Computed values

Hf3Ni in Cmcm
functional: DFT (r2SCAN)
volume per atom: 19 A^3/atom

Mn2RuIr9 in P4/mmm, No. 123
functional: DFT (r2SCAN)
volume per atom: 14 A^3/atom

NaAu3ZrTe4 in P-42m, No. 111
functional: DFT (PBEsol)
volume per atom: 30 A^3/atom

SrN in C2/m, No. 12
functional: DFT (r2SCAN)
volume per atom: 21 A^3/atom

TlSc2IO8 in Cmmm, No. 65
functional: DFT (r2SCAN)
volume per atom: 12 A^3/atom

Hf6CoSb2 in P-62m, No. 189
functional: DFT (r2SCAN)
volume per atom: 20 A^3/atom

Ca2In3Sn in Cm, No. 8
functional: hybrid DFT (HSE06)
volume per atom: 28 A^3/atom

Sc2In3AlN6 in P3m1, +3.6% biaxial strain in the (0001) plane
functional: PET-MAD-S 1.6 (machine-learned potential)
volume per atom: 12 A^3/atom

Cd4Mg3S2Se5 in R3m, No. 160
functional: DFT (PBEsol)
volume per atom: 21 A^3/atom

Cs2Ba2SbP in Cmm2
functional: r2SCAN+rVV10
volume per atom: 47 A^3/atom

Mg3Co2Cu in Cmmm, No. 65
functional: mBEEF
volume per atom: 14 A^3/atom

Li2MnBr4 in Cmmm, No. 65
functional: r2SCAN+U
volume per atom: 24 A^3/atom

ScNbMoGa in Cmm2, No. 35
functional: HSE03
volume per atom: 18 A^3/atom

In2Te5 in C2/m, No. 12
functional: DFT (PBEsol)
volume per atom: 31 A^3/atom
measured: In2Te5 (C2/c): volume 35.19 Å³/atom (diffraction)

Cu2OSe in I-42d, No. 122
functional: DFT (r2SCAN)
volume per atom: 15 A^3/atom

CaAuAgGe2 in I-4m2, No. 119
functional: hybrid DFT (HSE06)
volume per atom: 20 A^3/atom

Sc6Al2NO in Fm-3m, No. 225
functional: SevenNet-0 (machine-learned potential)
volume per atom: 17 A^3/atom

NaHgInCl6 in P-31c
functional: r2SCAN+rVV10
volume per atom: 25 A^3/atom

LaHO2 in P21/m, No. 11
functional: SevenNet-0 (machine-learned potential)
volume per atom: 14 A^3/atom

HfBi2 in P4/nmm, No. 129
functional: SevenNet-l3i5 (machine-learned potential)
volume per atom: 28 A^3/atom

CsBrF2 in R-3m, No. 166
functional: SCAN
remark: doubtful: it relaxed to a cell whose proportions differ from the given one's by over 8%
volume per atom: 30 A^3/atom

Ni5Pt2Ga2 in C2/m, No. 12
functional: DFT (r2SCAN)
volume per atom: 12 A^3/atom

Ni3RhO6 in R-3
functional: r2SCAN+U
volume per atom: 10 A^3/atom

CsPbI2Br in I4/mcm, No. 140
functional: r2SCAN+rVV10
volume per atom: 46 A^3/atom
measured: CsPbI2Br (P21/m): volume 48.16 Å³/atom (295 K, diffraction)